Computed values

DFT-r2SCAN predicts that orthorhombic Ta2MoSi6 in C222, No. 21 has an interband ε2 (3 eV) of 22 and an interband ε2 (5 eV) of 22.
In experiments on KCoF3 (Pm-3m), the highest zone-centre phonon is 423 cm⁻¹ (at room temperature, by infrared reflectivity, on a single crystal). DFT-r2SCAN predicts that perovskite KCoF3 in Pm-3m (remark: without LO-TO splitting) has a top optical phonon of 438 cm-1.
DFT-HSE06 gives FrTlCuF6 in Imma a sizes of the largest moments within atomic spheres (Cu) of 0.83 μB.
DFT-PBEsol gives orthorhombic BeZnTe2 in Pmn21, No. 31 (+2.4% uniaxial strain along [001], other dimensions held) (remark: without LO-TO splitting) a top optical phonon of 475 cm-1.
DFT-r2SCAN predicts that tetragonal AgHgF4 in I4/mcm, No. 140 has a nearest neighbours (Ag–F) of 2.10 Å and a nearest neighbours (Hg–F) of 2.39 Å.
DFT-r2SCAN gives orthorhombic SrMgH4 in Cmc21, No. 36 an elastic constant (C44) of 23.8 GPa, an elastic constant (C55) of 49.8 GPa and an elastic constant (C66) of 32.3 GPa.
r2SCAN+rVV10 gives Hf(0001) on Sr-ended SrHfO3(101) (orthorhombic perovskite structure) a spacing of 2.59 Å.
r2SCAN+U+SOC predicts that holes in rhombohedral TiNb3O6 in R-3, No. 148 (remark: The undoped crystal's own electrons and holes change the coefficient by 10 μV/K or more up to 10¹⁸ per cm³ at 600 K and up to 10²⁰ at 900 K, and the second set's often at heavier doping and lower temperature too. Those values hang on the gap, and on giving electrons and holes the same relaxation time. HSE06 gives these bands a gap of 1.36 eV) has a Seebeck coefficient at 900 K (doping 1e+18 per cm³) of 119 μV/K, a Seebeck coefficient at 900 K (doping 1e+19 per cm³) of 264 μV/K, a Seebeck coefficient at 900 K (doping 1e+20 per cm³) of 352 μV/K and a Seebeck coefficient at 900 K (doping 1e+21 per cm³) of 161 μV/K.
DFT-r2SCAN gives cubic NiPtCuAl in F-43m, No. 216 a plasma frequency of 6.38 eV, a rms Fermi velocity of 6.30 ×10⁵ m/s, a resistivity times mean free path of 8.81 ×10⁻¹⁶ Ω m² and a spin polarisation of current of 24 %.
DFT-r2SCAN gives zircon-type ScPO4 a field gradient Vzz (Sc) of 0.23 ×10²¹ V/m², a field gradient's asymmetry (Sc) of 0.00, a quadrupole coupling size (Sc) of 1.21 MHz, a highest NQR line (Sc) of 0.260 MHz, a field gradient Vzz (P) of -0.84 ×10²¹ V/m² and a field gradient's asymmetry (P) of 0.00.
r2SCAN with HSE06 band edges predicts that V(Se) in orthorhombic BaCu2Se2 (site 4c at 0.34 0.25 0.46, in the growth that favours it most) has a formation energy with Fermi level in mid gap of 2.62 eV.
DFT-r2SCAN predicts that orthorhombic Y2RhIn3 in Pmm2, No. 25 has a volume of 23.9 Å³/atom.